Compound	Space group	System	experimental value	Theory	Result
InIrSc2	P4/mmm	-	-	PBEsol with the coupling to phonons	electronic specific heat coefficient γ 6.36 mJ/(mol K²)
Ba2LaIrO6	R-3	on the lattice of Ba2LaTaO6	-	DFT-PBEsol	total magnetic moment per atom 0.20 Bohr magnetons per atom
hcp Cd	P63/mmc	-	volume = 21.59 Å³/atom (diffraction)	vdW-DF-C09	average volume per atom 20.4 Å³/atom
Au3InSb2	P63/mmc	-	-	r²SCAN+rVV10	calculated band gap 0.00 eV
F4HN	P2_1	-	-	r²SCAN+D4	E_form -0.91 eV atom⁻¹
KNb3O7	I-4m2	-	-	DFT-r2SCAN	E_form -2.74 eV atom⁻¹
B2O7Sc2Sr	R32	keeping the BaSc2B2O7 lattice	-	DFT-HSE06	calculated min. direct gap 5.875 eV
antifluorite Li2S	Fm-3m	at 10 GPa	Li2S (Fm-3m) at ambient pressure: bulk modulus = 52 GPa	DFT-PBE	compression modulus 77 GPa
BeCaO2	P3_121	-	-	DFT-HSE06	calculated band gap 6.88 eV
K2O5PbSr2	C2/m	-	-	a learned potential, quasi-harmonic to first order, on a structure that the potential relaxed and DFT didn't	average linear thermal expansion coefficient at 300 K (machine-learning potential) 14.8 ppm/°C; mean αL (ML potential, 300–1000 K) 16.0 ppm/°C; Grüneisen parameter γ at 300 K (MLIP) 1.39; (∂P/∂T)_V at 300 K from a machine-learned interatomic potential 3.11 MPa/K
S3SnSr	Pnma	-	-	DFT-r2SCAN	average volume per atom 23.0 Å³/atom
B2Mn3U	P6/mmm	-	-	DFT-r2SCAN	theoretical density 9.96 g/cm^3; ΔE vs. competing phases 46 meV/atom; cohesion energy 4.89 eV atom⁻¹; DOS at the Fermi level 0.58 per eV per atom
GdCuSi	P-6m2	-	-	DFT-r2SCAN	theoretical density 7.16 g/cm^3; ΔE vs. competing phases 14 meV/atom; cohesion energy 4.86 eV atom⁻¹; DOS at the Fermi level 0.41 per eV per atom
Ta2WN3	P-6	-	-	MACE-MPA-0 (machine-learned potential)	wavenumber of the lowest-lying optical phonon at the Brillouin zone centre (negative if imaginary) 34.84 cm^-1
B2 VRu	Pm-3m	-	a = 3 Å (diffraction)	DFT-r2SCAN	length of lattice vector a 2.990 Å; theoretical density 9.442 g/cm^3; mean nearest-neighbour distance 2.590 Å; mean V–neighbor distance (8 nearest neighbors) 2.590 Å
NbS2Br2	C2/m	-	-	optB86b-vdW	theoretical density 4.35 g/cm^3; ΔE vs. competing phases -39 meV/atom
OSeZn2	P-4m2	-	-	DFT-PBEsol	average volume per atom 16.5 Å³/atom
ordered Ta0.5Nb0.5Ru	P4/mmm	-	-	MACE-MPA-0 (machine-learned potential)	wavenumber of the lowest-lying optical phonon at the Brillouin zone centre (negative if imaginary) 74.58 cm^-1
AlMn2Ni2	I4/mmm	-	-	DFT-r2SCAN	theoretical density 6.82 g/cm^3; cohesion energy 4.26 eV atom⁻¹; DOS at the Fermi level 0.453 per eV per atom
CsYZnSe3	Cmcm	-	-	DFT-r2SCAN	maximum zone-center phonon frequency without the nonanalytic correction 238 cm^-1
NaSrHfSbO6	F-43m	-	-	DFT-r2SCAN	E_form -2.71 eV atom⁻¹
B6Y	Pm-3m	-	bulk modulus = 165.9 GPa (cubic CaB6-type, 300 K, synchrotron X-ray diffraction in diamond anvil cell)	DFT-PBEsol	compression modulus 178 GPa
Fe3V	Fm-3m	-	-	DFT-r2SCAN	theoretical density 7.50 g/cm^3; ΔE vs. competing phases 4 meV/atom; cohesion energy 4.77 eV atom⁻¹; DOS at the Fermi level 0.49 per eV per atom
CdMg5O12Te2	P1	-	-	DFT-r2SCAN	average volume per atom 11.5 Å³/atom
Y2In4O9	P-3c1	-	-	DFT-r2SCAN	electron DOS mass 0.32 m_0; minimum directional electron effective mass 0.31 m_0; m*e along the heaviest axis 0.37 m_0; energy of the next band above the CBM at the same k-point, relative to the CBM 0.92 eV; hole density-of-states effective mass 22.85 m_0; minimum eigenvalue of the hole effective-mass tensor 7.64 m_0
rock-salt BaSe	Fm-3m	+1.5% biaxial strain in the (001) plane, other dimensions held	-	DFT-PBEsol	ΔE vs. the undeformed cell 4.479 meV/atom; average in-plane stress (tensile positive) 1.446 GPa
CaCdC2O6	R-3	-	-	HSE06@PBE	calculated band gap 5.51 eV
Mo2TaW	Fm-3m	-	-	DFT-r2SCAN	average volume per atom 16.2 Å³/atom
C15F2Tl2	P1	-	-	r²SCAN+rVV10	E_form -0.37 eV atom⁻¹
wurtzite SZn	-	-	SZn (F-43m): static permittivity = 8.9 (300 K, oscillator fit to infrared reflectivity)	DFT-r2SCAN	εs 8.4
Se6Sn2Ti	R-3	2D sheet, 1L	-	PBE+D3(BJ)	cleaving energy 0.41 J/m^2
GaS2Sc	R-3m	-	-	HSE06+D3	average volume per atom 20.0 Å³/atom